compound  symmetry  system  functional  remark  result  measured
cubic PtSn2(111)/trigonal CaMg2N2(0001) junction  -  -  r2SCAN+rVV10  this method failed a lab check: work of separation  work of separation W_sep 0.816 J/m^2  -
C10H16N2O8Pd  P1  -  r2SCAN+rVV10  -  energy above the convex hull 139 meV atom⁻¹; cohesive energy 4.67 eV/atom; theoretical density 2.17 g/cm3  -
Pu2Ba5O12  P-1, no. 2  -  r2SCAN shifted to the HSE06 gap  -  direct optical absorption onset E_onset at 1 μm⁻¹ 3.42 eV; calculated absorption edge offset above E_g 0.05 eV; direct optical absorption onset E_onset at 10 μm⁻¹ 3.53 eV; absorption coefficient at 589 nm from direct transitions 0.00 per μm; ideal solar conversion efficiency of a 0.5 micron thick PV cell without phonon-assisted absorption 1.5 %  -
TaON  I4_1md, no. 109  -  r2SCAN  -  d_NN(Ta–N) 1.94 angstrom; d_NN(Ta–O) 1.97 angstrom  -
Mn2ZrSi2  I4/mmm, no. 139  -  r2SCAN  -  net magnetic moment μ 0.89 μB per atom  -
RaAuSeF  P4/nmm  -1.5% biaxial strain in the (110) plane  B1WC  -  calculated smallest valence-to-conduction band gap at the same k-point 1.102 eV  -
2H-LaBr2  -  -  r2SCAN+rVV10  -  n-type DOS effective mass 10 m_e; conduction-band effective DOS at 300 K 8.3e+20 cm^-3; ΔE to next CB (same spin) 0.54 eV; effective mass of holes 1.3 m_e; hole density-of-states effective mass 2.9 m_e; effective density of states in the valence band at 300 K 1.2e+20 cm^-3  -
Ba3Sb2S7  C2/c, no. 15  -  HSE06  -  electronic contribution to the dielectric constant 5.16; index of refraction 2.27; birefringence δ 0.032; R (below E_g) 0.151; electronic polarizability 48.1 Å³ per formula unit  -
ScCe2B6C3  P6/mmm, no. 191  -  r2SCAN  -  electric field gradient (EFG) V_zz at scandium nuclei -0.06 ×10²¹ V/m²; η_Q(Sc) 0.00; Sc quadrupolar coupling constant C_Q (absolute value) 0.301 MHz; highest pure quadrupole resonance frequency of scandium 0.065 MHz; electric field gradient (EFG) V_zz at boron nuclei 1.17 ×10²¹ V/m²; η_Q(B) 0.76  -
Ga6As3Sb2Bi  C2/m, no. 12  -  BEEF-vdW  -  N(E) within ~0.4 eV of E_F 0.461 states/eV per atom  -
ZrF4  C2/c, no. 15  -  r2SCAN  without LO-TO splitting  highest Γ-point phonon frequency 663 1/cm  -
Co  P4132  -  r2SCAN  -  N(E) within ~0.4 eV of E_F 0.910 states/eV per atom; electron spin polarization in an energy window around E_F -71.78 %; largest local magnetic moment (spin contribution) 1.867 μB  Co (P63/mmc): ordered moment = 1.72 μB (for Co, 0 K, neutron diffraction)
SiGe  I2_12_12_1, no. 24  -  r2SCAN  without LO-TO splitting  highest Γ-point phonon frequency 480 1/cm  Si0.5Ge0.5 (diamond-type random alloy, Fd-3m): highest zone-centre phonon = 490 cm⁻¹ (film, 300 K, Raman scattering)
Zn2MgTe3  Cc, no. 9  temperature: 300  PBEsol  -  maximum directional κ_lat at T = 300 K from the phonon BTE with PBEsol force constants 10.81 W m⁻¹ K⁻¹; κ_l,avg (300 K, isotopically pure, BTE, PBEsol) 10.23 W m⁻¹ K⁻¹; relative contribution of four-phonon processes to the scattering of heat-carrying modes at 300 K, from the Boltzmann transport equation with the PBEsol functional 25.0 %; thermal-conductivity-weighted median phonon mean free path Λ_50 at 300 K (Boltzmann transport, PBEsol) 349.3 nm; phonon thermal conductivity in the a direction at 300 K from the BTE with PBEsol force constants 10.43 W m⁻¹ K⁻¹; κ_L along b at 300 K (BTE, PBEsol) 9.22 W m⁻¹ K⁻¹  -
FeAgI4  I-4, no. 82  -  AM05  not the ground state  lowest zone-center optical phonon frequency (negative if imaginary) 30.00 1/cm  -
AuRh3Y2Ge4  P-4m2, no. 115  -  r2SCAN  -  N_4d(E_F) of Y in states/(eV·Y atom) 0.63; N_4d(E_F) of Rh in states/(eV·Rh atom) 0.63; N_5d(E_F) of Au in states/(eV·Au atom) 0.25; N_4s(E_F) of Ge in states/(eV·Ge atom) 0.024; N_4p(E_F) of Ge in states/(eV·Ge atom) 0.36  -